Computed values

When Ti2W3 [R-3m, #166] is calculated with HSE06 (remark: without LO-TO splitting), the highest zone-center phonon is 279 cm-1. When Ti2Ni2Sn [P4_2/mnm, #136] is calculated with r2SCAN (remark: without LO-TO splitting), the highest zone-center phonon is 281 cm-1. When Cs2LiInF6 [P-3m1, #164] (+2.25% shear strain between [11-20] and [0001]) is calculated with vdW-DF-cx (remark: without LO-TO splitting), the highest zone-center phonon is 539 cm-1. We ran PBEsol on CrPt4AuP [P4/mmm, #123] (remark: without LO-TO splitting) and found that its highest zone-center phonon is 352 cm-1. When CdSnAs2 [P-4m2, #115] (+1.2% biaxial strain in the (001) plane) is calculated with PBEsol (remark: without LO-TO splitting), the highest zone-center phonon is 214 cm-1. When BaMgZnGa2 [I-4m2, #119] (-1% uniaxial strain along [110]) is calculated with r2SCAN (remark: without LO-TO splitting), the highest zone-center phonon is 231 cm-1. When CdSiBi2 [I-42d, #122] is calculated with optPBE-vdW (remark: without LO-TO splitting), the highest zone-center phonon is 278 cm-1. When Mg3Fe2O7 [Cmc21] is calculated with r²SCAN+U (remark: without LO-TO splitting), the highest zone-center phonon is 657 cm-1. We ran PET-OMAD-S (machine-learned potential) on Ta3NbAsBi3 [Cm, #8] (remark: without LO-TO splitting) and found that its highest zone-center phonon is 274 cm-1. When PdPtSn4 [P4/mmm, #123] is calculated with PBEsol (remark: without LO-TO splitting), the highest zone-center phonon is 167 cm-1. When TaZr2Mn [Immm] is calculated with HSE06 (remark: without LO-TO splitting), the highest zone-center phonon is 283 cm-1. When YHfNbO6 [P-31c, #163] is calculated with SevenNet-0 (machine-learned potential) (remark: without LO-TO splitting), the highest zone-center phonon is 676 cm-1. When AgBiCr2O8 [P-3m1, #164] is calculated with r2SCAN (remark: has imaginary modes; without LO-TO splitting), the highest zone-center phonon is 1034 cm-1. We ran r²SCAN+D3(BJ) on Sr2AuO2Br [R-3m, #166] (remark: without LO-TO splitting) and found that its highest zone-center phonon is 600 cm-1. We ran PBEsol on GdGa3O6 [R3, #146] (-2.4% uniaxial strain along [0001]) (remark: without LO-TO splitting) and found that its highest zone-center phonon is 678 cm-1. We ran r2SCAN on hauerite (MnS2) [Pa-3, #205] (remark: without LO-TO splitting) and found that its highest zone-center phonon is 478 cm-1. Experimentally, it has a highest zone-centre phonon of 480 cm⁻¹ (pyrite, powder, Raman scattering in diamond anvil cell). When Zr3Ti3Sn2Pb [P-62m] is calculated with PBEsol (remark: without LO-TO splitting), the highest zone-center phonon is 273 cm-1. We ran r2SCAN on Sr7Hf(BO3)6 [R-3, #148] (remark: without LO-TO splitting) and found that its highest zone-center phonon is 1364 cm-1. When CdInSbSe [R3m] is calculated with r²SCAN+rVV10 (remark: without LO-TO splitting), the highest zone-center phonon is 190 cm-1. When ordered Fe3Sn0.5Ge0.5 [P4/mmm, #123] (on the lattice of Fe6GaGe) is calculated with r2SCAN (remark: without LO-TO splitting), the highest zone-center phonon is 324 cm-1. We ran r2SCAN on Sr4PbO5 [I4, #79] (remark: without LO-TO splitting) and found that its highest zone-center phonon is 362 cm-1. When LaHg3Al [I4mm, #107] (+1% biaxial strain in the (001) plane, other dimensions held) is calculated with HSE06 (remark: without LO-TO splitting), the highest zone-center phonon is 289 cm-1. When Hf3GaC2 [P6_3/mmc, #194] is calculated with r2SCAN (remark: without LO-TO splitting), the highest zone-center phonon is 624 cm-1. We ran r2SCAN on Heusler MgNi2Sb (remark: without LO-TO splitting) and found that its highest zone-center phonon is 282 cm-1. We ran optB88-vdW on LiNbOsSn [F-43m, #216] (remark: without LO-TO splitting) and found that its highest zone-center phonon is 394 cm-1. We ran PET-OMat-S (machine-learned potential) on CrTi5ZrN7 [R3m, #160] (remark: without LO-TO splitting) and found that its highest zone-center phonon is 585 cm-1. When chalcostibite CuSbS2 [Pnma] (-2.4% biaxial strain in the (001) plane) is calculated with PBEsol (remark: without LO-TO splitting), the highest zone-center phonon is 356 cm-1. Experiment gives CuSbS2 (chalcostibite, Pnma) a highest zone-centre phonon of 335 cm⁻¹ (film, Raman). When CdAl4Sb4S [R3m, #160] is calculated with HSE06 (remark: without LO-TO splitting), the highest zone-center phonon is 440 cm-1. When Ba2Cu2ZrSe5 [C2/m] is calculated with r²SCAN+rVV10 (remark: without LO-TO splitting), the highest zone-center phonon is 219 cm-1. We ran PET-OMat-S (machine-learned potential) on Y4Au3Li [P4/mmm, #123] (+1.2% biaxial strain in the (001) plane) (remark: without LO-TO splitting) and found that its highest zone-center phonon is 319 cm-1. When ordered In0.5Ga0.5P [P3m1, #156] is calculated with PBEsol (remark: without LO-TO splitting), the highest zone-center phonon is 353 cm-1. Experimentally, In0.5Ga0.5P (alloy, F-43m) has a highest zone-centre phonon of 372 cm⁻¹ (infrared transmission). We ran vdW-DF2 on InScBi [P4/nmm, #129] (remark: without LO-TO splitting) and found that its highest zone-center phonon is 172 cm-1.